{"formula": "HfMn3Rh4", "sg": "P4/mmm", "xc": "DFT-r2SCAN", "calculated band gap E_g [eV]": 0.00}
{"formula": "π-samarium borate", "sg": "C2/c, monoclinic", "case": "temperature: 300", "xc": "DFT-r2SCAN", "lattice contribution to the thermal conductivity at 300 K, maximized over direction (Boltzmann equation, r2SCAN functional) [W m⁻¹ K⁻¹]": 9.03, "average LTC at 300 K excluding isotope scattering, from r2SCAN Boltzmann transport calculations [W m⁻¹ K⁻¹]": 8.08, "relative weight of four-phonon processes in the scattering of heat-conducting phonons at 300 K (r2SCAN Boltzmann transport) [%]": 4, "phonon MFP at 50% of cumulative κ_L at 300 K from the Boltzmann transport equation with r2SCAN [nm]": 100.4}
{"formula": "EuZr(BO3)2", "sg": "R-3c, rhombohedral", "xc": "DFT-r2SCAN", "remark": "the magnetic order is undecided", "total magnetic moment per atom [μB per atom]": 0.70}
{"formula": "K2TaBiO6", "sg": "Fm-3m", "xc": "DFT-PBEsol", "remark": "doubtful", "static dielectric constant": 28.3}
{"formula": "Ba3SrB8S16", "sg": "P422", "xc": "DFT-r2SCAN", "formation energy from the elements [eV/atom]": -1.12}
{"formula": "LuBi2O4Cl", "sg": "P4/mmm, tetragonal", "xc": "DFT-PBEsol", "remark": "without LO-TO splitting", "ω_max(Γ) [1/cm]": 542}
{"formula": "barium perrhenate", "sg": "I-4m2, tetragonal", "xc": "DFT-r2SCAN", "total magnetic moment per atom [μB per atom]": 0.00}
{"formula": "GaAlSb2", "sg": "Cm, monoclinic", "case": "(010) slab, 6.6-Å-thick slab", "xc": "DFT (LDA)", "remark": "doubtful: the gap is so narrow that the bands may be crossed or inverted", "calculated band gap E_g [eV]": 0.11}
{"formula": "Mg3Ga", "sg": "P63/mmc, hexagonal", "xc": "DFT-r2SCAN", "density [g/cm^3]": 2.96, "energy relative to competing phases [meV per atom]": 37, "cohesive energy E_c [eV/atom]": 2.08, "DOS at the Fermi level [per eV per atom]": 0.42}
{"formula": "TeO2", "sg": "P-421m", "xc": "a learned potential, harmonic, on a structure that the potential relaxed and DFT didn't", "MLIP-predicted lowest ω_opt(Γ) (< 0 if imaginary) [1/cm]": 89, "highest Γ-point phonon frequency without LO-TO splitting (machine-learning potential) [1/cm]": 816, "lowest phonon frequency at cell-doubling wavevectors from a machine-learning potential (negative if imaginary) [1/cm]": 29, "wavenumber of the largest imaginary mode from a machine-learned force field (written as negative, 0 if absent) [1/cm]": 0, "maximum phonon frequency (machine-learning potential) [1/cm]": 838, "average vibrational frequency calculated with a machine-learned force field [1/cm]": 337, "experimental value": "TeO2 (P41212): highest zone-centre phonon 786 cm⁻¹ (at 85 K, by Raman scattering, on a single crystal)"}
{"formula": "CaFeO(AsO4)", "sg": "C2/c", "xc": "r2SCAN+rVV10", "density [g/cm^3]": 4.36, "cohesive energy E_c [eV/atom]": 5.18}
{"formula": "C15 SrIr2", "case": "+1.5% equibiaxial strain in (001)", "xc": "PET-MAD-S 1.6 (machine-learned potential)", "V/N [Å^3/atom]": 19.3}
{"formula": "TaVC2", "sg": "P-6m2, hexagonal", "xc": "DFT (LDA)", "V/N [Å^3/atom]": 10.0}
{"formula": "Mg2As2O5", "sg": "C2/c, monoclinic", "xc": "DFT-PBE", "V/N [Å^3/atom]": 17.7}
{"formula": "Th5SbTe4", "sg": "I4/m", "xc": "DFT-r2SCAN", "density [g/cm^3]": 9.38, "energy relative to competing phases [meV per atom]": 55, "cohesive energy E_c [eV/atom]": 5.29, "DOS at the Fermi level [per eV per atom]": 0.84}
{"formula": "CsCl-type cobalt aluminide", "xc": "DFT-PBE", "remark": "without LO-TO splitting", "ω_max(Γ) [1/cm]": 328}
{"formula": "half-Heusler MgNiSb", "xc": "DFT (LDA)", "formation energy from the elements [eV/atom]": -0.46}
{"formula": "−2%-strained Ga2In2As3Sb", "xc": "VASP (mBJ)", "log10 of the direct Auger recombination coefficient for electrons [cm⁶/s]": -27.50, "log10 of the direct hole-hole-electron Auger recombination coefficient [cm⁶/s]": -27.07, "lowest indirect valley (X or L) energy above the direct valley [eV]": 0.421}
{"formula": "BiSbSeTe2", "sg": "R3m, rhombohedral", "case": "2D slab, 2 layers thick", "xc": "PET-OMat-S+D3(BJ) (machine-learned potential)", "cleavage energy E_cl [J/m^2]": 0.40}
{"formula": "vanadium dioxyfluoride", "sg": "P31, trigonal", "xc": "r2SCAN+U", "formation energy from the elements [eV/atom]": -2.48}
{"formula": "TiPN3", "sg": "Amm2", "xc": "DD-r2SCANH", "DD-r²SCANH E_g(min. direct) − E_g(fundamental) [eV]": 0.00}
{"formula": "MgCdAl4O8", "sg": "F-43m, cubic", "xc": "DFT-PBE", "remark": "doubtful", "directional harmonic mean hole mass ⟨1/m_h*⟩⁻¹ [m₀]": 1.070}
{"formula": "Al2AsSb", "sg": "P-4m2, tetragonal", "case": "+2.4% uniaxial strain parallel to [001]", "xc": "DFT-PBEsol", "min. optical phonon freq. at Γ (imag. as negative) [1/cm]": 74.98, "average κ_L at 300 K [W m⁻¹ K⁻¹]": 35.55, "κ_ph(300 K) perpendicular to the c axis [W m⁻¹ K⁻¹]": 37.15, "κ_L along the c axis at 300 K [W m⁻¹ K⁻¹]": 32.35, "κ_l,avg (300 K, no isotope scattering) [W m⁻¹ K⁻¹]": 36.16}
{"formula": "CeCo2Si2", "sg": "I4/mmm, tetragonal", "case": "nonmagnetic calculation", "xc": "DFT-r2SCAN", "incompressibility [GPa]": 146}
{"formula": "hcp yttrium", "case": "under 4 GPa", "xc": "DFT-PBE", "mean density of states in a window of roughly ±0.2 eV centred on E_F [states/eV per atom]": 1.915, "average v_F [10⁵ m/s]": 2.600}
{"formula": "L12 YPd3", "sg": "Pm-3m", "xc": "DFT-PBEsol", "incompressibility [GPa]": 147}
{"formula": "Fe2P-type barium chloride", "xc": "DFT-r2SCAN", "calculated lowest direct bandgap [eV]": 5.09}
{"formula": "CsMnScTe3", "sg": "Cmcm, orthorhombic", "xc": "r2SCAN linear response, Monte Carlo", "antiferromagnetic ordering temperature T_N from linear-response exchange parameters [K]": 132}
{"formula": "InGa2Sb3", "sg": "Imm2, orthorhombic", "case": "(010) slab, 6.7-Å-thick slab", "xc": "PBE+D3(BJ)", "surface ionization potential [eV]": 4.56}
{"formula": "BaMnBiF", "sg": "P4/nmm", "xc": "r2SCAN+rVV10", "density [g/cm^3]": 6.96, "energy relative to competing phases [meV per atom]": -53, "cohesive energy E_c [eV/atom]": 4.26}
{"formula": "antiperovskite Sr3PbO", "sg": "Pm-3m, cubic", "xc": "DFT-PBE", "V/N [Å^3/atom]": 28.2, "experimental value": "volume 27.32 Å³/atom (diffraction)"}
{"formula": "B2 MgSc", "sg": "Pm-3m, cubic", "xc": "DFT-PBEsol", "remark": "doubtful", "average v_F [10⁵ m/s]": 3.091}